DFT results

r²SCAN predicts that tetragonal NiLi$_{2}$KO$_{2}$ (space group I4/mmm) has a net magnetic moment μ of 0.17 μB/atom.
r2SCAN+U gives LiPb2NiO6 (space group P1) a net magnetic moment μ of 0.10 μB/atom.
r²SCAN gives monoclinic V$_{2}$GeAs (space group P2$_{1}$/m) a net magnetic moment μ of 0.00 μB/atom.
r2SCAN+rVV10 predicts that monoclinic Ni$_{12}$Sb$_{3}$As$_{2}$ (space group P2/m) has a net magnetic moment μ of 0.00 μB/atom.
r2SCAN+U gives tetragonal Mo$_{2}$SrBaO$_{6}$ (space group I4/mmm) a net magnetic moment μ of 0.00 μB/atom.
r²SCAN predicts that triclinic SrCuO$_{4}$ (space group P$\bar{1}$) has a net magnetic moment μ of 0.00 μB/atom.
r²SCAN gives tetragonal Co$_{3}$Mn$_{4}$Po (space group P4mm) (remark: the magnetic order is undecided) a net magnetic moment μ of 0.00 μB/atom.
r2SCAN+rVV10 gives monoclinic EuTl$_{2}$Cl$_{8}$ (space group P2/c) a net magnetic moment μ of 0.00 μB/atom.
r²SCAN predicts that cubic ZnCu$_{2}$O$_{4}$ (space group Fd$\bar{3}$m) has a net magnetic moment μ of 0.57 μB/atom.
r²SCAN predicts that monoclinic Pt$_{8}$FeMn$_{2}$ (space group C2/m) has a net magnetic moment μ of 0.40 μB/atom.
HSE06+D3 gives rhombohedral barium cerate a net magnetic moment μ of 0.00 μB/atom.
r²SCAN gives orthorhombic Nb$_{2}$PbF$_{11}$ (space group Ibam) a net magnetic moment μ of 0.07 μB/atom.
r²SCAN predicts that rhombohedral MnSrLi$_{3}$N$_{3}$ (space group R$\bar{3}$) has a net magnetic moment μ of 0.00 μB/atom.
r2SCAN+rVV10 predicts that monoclinic C$_{10}$H$_{10}$Br$_{4}$Cl$_{2}$CuN$_{2}$ (space group C2/c) has a net magnetic moment μ of 0.00 μB/atom.
r²SCAN predicts that tetragonal Sn$_{8}$FeZn$_{7}$Cu$_{16}$S$_{32}$ (space group I$\bar{4}$) (remark: the magnetic order is undecided) has a net magnetic moment μ of 0.06 μB/atom.
r2SCAN+rVV10 predicts that orthorhombic SnHgSe (space group Cmme) has a net magnetic moment μ of 0.00 μB/atom.
HSE06 gives CoNi3 (space group I4/mmm) a net magnetic moment μ of 1.09 μB/atom. Experimentally, CoNi3 (alloy, Fm-3m) has a saturation moment per atom of 0.9625 μB (magnetic induction).
r2SCAN+rVV10 predicts that trigonal PdCeI$_{6}$ (space group P$\bar{3}$1m) has a net magnetic moment μ of 0.00 μB/atom.
r²SCAN gives rhombohedral Ag$_{2}$F$_{3}$ (space group R$\bar{3}$c) a net magnetic moment μ of 0.20 μB/atom.
HSE06 predicts that Fe2GaO4 (space group P4122) has a net magnetic moment μ of 0.14 μB/atom. As measured, Fe2GaO4 (spinel, Fd-3m) has a saturation moment per atom of 0.667 μB (slowly cooled).
HSE06+D3 gives BeSnSb2 (space group I-42d) a net magnetic moment μ of 0.00 μB/atom.
r2SCAN+rVV10 predicts that SnPo (space group Fm-3m) has a net magnetic moment μ of 0.00 μB/atom.
r2SCAN+rVV10 predicts that hexagonal Bi$_{3}$Tl$_{3}$Ho$_{10}$ (space group P$\bar{6}$2m) (remark: 4f moments left out; the magnetic order is undecided) has a net magnetic moment μ of 0.06 μB/atom.
r2SCANh gives rhombohedral Nb$_{2}$Ca$_{3}$O$_{8}$ (space group R$\bar{3}$m) a net magnetic moment μ of 0.00 μB/atom.